Calculated properties

According to a learned potential, harmonic, at constant volume, on a structure that the potential relaxed and DFT didn't, Sc3Re2GeSi3 (Pnma) (element: Ge) has a lattice specific heat C_v at 298 K (harmonic phonons, ML potential) of 198.0 J/(mol K).
At the PET-OMat, harmonic, at constant volume, on a structure that the potential relaxed and DFT didn't level, Pt3AgO (No. 6) shows a lattice specific heat C_v at 298 K (harmonic phonons, ML potential) of 112.5 J/(mol K).
According to PET-MAD, harmonic, at constant volume, on a structure that the potential relaxed and DFT didn't, SrCrTiO6 (No. 2) has a lattice specific heat C_v at 298 K (harmonic phonons, ML potential) of 166.5 J/(mol K).
According to PET-MAD, harmonic, at constant volume, on a structure that the potential relaxed and DFT didn't, Ca2Y2O5 (No. 63) has a lattice specific heat C_v at 298 K (harmonic phonons, ML potential) of 186.3 J/(mol K).
According to PET-MAD, harmonic, at constant volume, on a structure that the potential relaxed and DFT didn't, TiMo4Ga2 (No. 25) has a lattice specific heat C_v at 298 K (harmonic phonons, ML potential) of 162.4 J/(mol K).
According to a learned potential, harmonic, at constant volume, without any electrons' part, on a structure that the potential relaxed and DFT didn't, LiCa7Mg15GaO24 (No. 156) has a lattice specific heat C_v at 298 K (harmonic phonons, ML potential) of 922 J/(mol K).
According to a learned potential, harmonic, at constant volume, on a structure that the potential relaxed and DFT didn't, CrNbO4 (chromium orthoniobate) (No. 119) has a lattice specific heat C_v at 298 K (harmonic phonons, ML potential) of 109.2 J/(mol K).
According to a learned potential, harmonic, at constant volume, on a structure that the potential relaxed and DFT didn't, Nb2O3F3 (No. 166) has a lattice specific heat C_v at 298 K (harmonic phonons, ML potential) of 160.0 J/(mol K).
According to a learned potential, harmonic, at constant volume, without any electrons' part, on a structure that the potential relaxed and DFT didn't, Sr7Mg5Cd12SbAs15 (P3m1) (element: Mg) has a lattice specific heat C_v at 298 K (harmonic phonons, ML potential) of 960 J/(mol K).
At the a learned potential, harmonic, at constant volume, without any electrons' part, on a structure that the potential relaxed and DFT didn't level, Nb4Al4Si4C11 (R-3m) shows a lattice specific heat C_v at 298 K (harmonic phonons, ML potential) of 363 J/(mol K).
According to PET-MAD, harmonic, at constant volume, on a structure that the potential relaxed and DFT didn't, Mg2WSe4 (No. 8) has a lattice specific heat C_v at 298 K (harmonic phonons, ML potential) of 163.8 J/(mol K).
At the a learned potential, harmonic, at constant volume, on a structure that the potential relaxed and DFT didn't level, clinopyroxene MgGeO3 (C2/c) shows a lattice specific heat C_v at 298 K (harmonic phonons, ML potential) of 87.0 J/(mol K).
At the PET-OMat, harmonic, at constant volume, on a structure that the potential relaxed and DFT didn't level, Y7Ge (No. 12) shows a lattice specific heat C_v at 298 K (harmonic phonons, ML potential) of 195.2 J/(mol K).
According to a learned potential, harmonic, at constant volume, without any electrons' part, on a structure that the potential relaxed and DFT didn't, BiMgAlS4 (P4/nnc) has a lattice specific heat C_v at 298 K (harmonic phonons, ML potential) of 154.7 J/(mol K).
At the a learned potential, harmonic, at constant volume, without any electrons' part, on a structure that the potential relaxed and DFT didn't level, K3NaGa4O8 (No. 29) shows a lattice specific heat C_v at 298 K (harmonic phonons, ML potential) of 317 J/(mol K).
According to PET-MAD, harmonic, at constant volume, on a structure that the potential relaxed and DFT didn't, Ba2Sc2Te5 (No. 71) has a lattice specific heat C_v at 298 K (harmonic phonons, ML potential) of 218.7 J/(mol K).
At the a learned potential, harmonic, at constant volume, without any electrons' part, on a structure that the potential relaxed and DFT didn't level, Dy2Pd2Ga (Immm) shows a lattice specific heat C_v at 298 K (harmonic phonons, ML potential) of 121.5 J/(mol K).
At the a learned potential, harmonic, at constant volume, without any electrons' part, on a structure that the potential relaxed and DFT didn't level, Na4Mn3Sb2O10 (P-1) shows a lattice specific heat C_v at 298 K (harmonic phonons, ML potential) of 376 J/(mol K).
According to a learned potential, harmonic, at constant volume, without any electrons' part, on a structure that the potential relaxed and DFT didn't, Bi2O3 (bismuth sesquioxide) (No. 19) has a lattice specific heat C_v at 298 K (harmonic phonons, ML potential) of 109.0 J/(mol K). Experimentally, Bi2O3 (P21/c) has a heat capacity of 114 J/(mol K) (298.15 K, evaluated compilation).
At the a learned potential, harmonic, at constant volume, without any electrons' part, on a structure that the potential relaxed and DFT didn't level, V36Rh17SiC18 (No. 187) (element: Si) shows a lattice specific heat C_v at 298 K (harmonic phonons, ML potential) of 1390 J/(mol K).
According to a learned potential, harmonic, at constant volume, without any electrons' part, on a structure that the potential relaxed and DFT didn't, Y2C (R-3m) (element: C) has a lattice specific heat C_v at 298 K (harmonic phonons, ML potential) of 66.0 J/(mol K).
At the a learned potential, harmonic, at constant volume, without any electrons' part, on a structure that the potential relaxed and DFT didn't level, Na8LiAl3F18 (P3) shows a lattice specific heat C_v at 298 K (harmonic phonons, ML potential) of 615 J/(mol K).
At the a learned potential, harmonic, at constant volume, without any electrons' part, on a structure that the potential relaxed and DFT didn't level, Sc5As4Se (I4/m) shows a lattice specific heat C_v at 298 K (harmonic phonons, ML potential) of 232 J/(mol K).
At the a learned potential, harmonic, at constant volume, without any electrons' part, on a structure that the potential relaxed and DFT didn't level, ScZr4C4O (No. 87) (element: O) shows a lattice specific heat C_v at 298 K (harmonic phonons, ML potential) of 188 J/(mol K).